Sn₂Te₃ (space group Pnma, no. 62), two-dimensional structure, 1 layer / HSE06 / theoretical lowest direct band-gap energy E_dir: 0.540 eV
Sr3CaSe8 (space group P2) / TPSSh / theoretical lowest direct band-gap energy E_dir: 1.373 eV
ordered Mg₀.₄Hg₀.₂Zn₀.₄Te (space group R3m, no. 160) / r²SCAN+SOC / theoretical lowest direct band-gap energy E_dir: 0.797 eV
AgGaSSe (space group I2₁2₁2₁, no. 24) / r²SCAN+SOC / theoretical lowest direct band-gap energy E_dir: 1.233 eV [experiment: AgGaSSe (alloy, I-42d): band gap = 2.33 eV (nanostructure, UV-vis absorption edge extrapolation)]
PtCuPSe₂ (space group Cmc2₁, no. 36), on the lattice of PtCuPS2 / HSE06 (remark: doubtful) / theoretical lowest direct band-gap energy E_dir: 1.358 eV
Ba₂GaNbO₆ (space group Fm3̄m, no. 225) / HSE06 / theoretical lowest direct band-gap energy E_dir: 4.836 eV
ordered In₀.₄Al₀.₆P₀.₂As₀.₈ (space group Imm2, no. 44), +3% biaxial strain in the (001) plane / HSE06 / theoretical lowest direct band-gap energy E_dir: 1.767 eV
CuHg₂InS₄ (space group Cm, no. 8), on the lattice of CuHg2InSe4 / HISS (remark: doubtful: this method may have relaxed the cell to another structure than the given one) / theoretical lowest direct band-gap energy E_dir: 0.964 eV
ordered In₀.₂₅Ga₀.₇₅P₀.₂₅As₀.₇₅ (space group P3m1, no. 156) / HSE06 / theoretical lowest direct band-gap energy E_dir: 0.788 eV
ordered InP₀.₅As₀.₅ (space group R3m, no. 160), +3% biaxial strain in the (0001) plane / MS1 (remark: doubtful: the gap is so narrow that the bands may be crossed or inverted) / theoretical lowest direct band-gap energy E_dir: 0.171 eV
MgSnPAs (space group Cc, no. 9) / GW (G₀W₀@PBEsol) / theoretical lowest direct band-gap energy E_dir: 1.559 eV
ordered PbS₀.₇₅Se₀.₂₅ (space group R3m, no. 160) / LDA (remark: doubtful: the cells may differ in a second way, such as a distortion that only some of them made, so their differences needn't come from the stated change) / theoretical lowest direct band-gap energy E_dir: 1.844 eV
PbZnSe₂ (space group Cm, no. 8) / HSE06 / theoretical lowest direct band-gap energy E_dir: 2.047 eV
(001)-oriented Cu₄ZrS₄ surface (space group I4̄2m, no. 121), 16.0 Å film / HSE06 / theoretical lowest direct band-gap energy E_dir: 2.696 eV
CaNbOsGa (space group F4̄3m, no. 216) / HSE06 / theoretical lowest direct band-gap energy E_dir: 1.447 eV
ordered Cd₀.₄Zn₀.₆S₀.₈Te₀.₂ (space group R3m, no. 160), on the lattice of Mg2Zn3S4Te / M08-SO / theoretical lowest direct band-gap energy E_dir: 2.184 eV / median energy of optical transitions: 8.240 eV
ordered Ga₀.₁₂₅Al₀.₈₇₅P₀.₂₅As₀.₇₅ (space group Pm, no. 6), +2% biaxial strain in the (100) plane, other dimensions held / HSE06 / theoretical lowest direct band-gap energy E_dir: 2.048 eV / strain energy per atom: 9.480 meV/atom / half-trace of the in-plane stress tensor (compression negative): 3.474 GPa
SbIn₃Se₆ (space group P2₁/m, no. 11) / HSEsol / theoretical lowest direct band-gap energy E_dir: 1.625 eV
ordered Mg₀.₅Zn₀.₅S (space group I4̄2d, no. 122), +2% uniaxial strain along [110] / PBEsol / theoretical lowest direct band-gap energy E_dir: 2.602 eV
(001)-oriented Na₄UO₅ surface (space group I4/m, no. 87), 6.9 Å film / HSE06 / theoretical lowest direct band-gap energy E_dir: 3.738 eV
CuGe₂As₃ (space group Cc, no. 9), at 1 GPa / HSE06 / theoretical lowest direct band-gap energy E_dir: 0.213 eV
Li₂H₄O₂BrI (space group Pmm2, no. 25), -1% uniaxial strain along [001] / r²SCAN+D3(BJ) / theoretical lowest direct band-gap energy E_dir: 4.601 eV
FrK2NbO4 (space group I-42m), +1.5% shear strain between [110] and [001] / SCAN+rVV10 / theoretical lowest direct band-gap energy E_dir: 4.034 eV
C12H8N2Se4 (space group P-1) / DD-RSH-CAM / theoretical lowest direct band-gap energy E_dir: 1.880 eV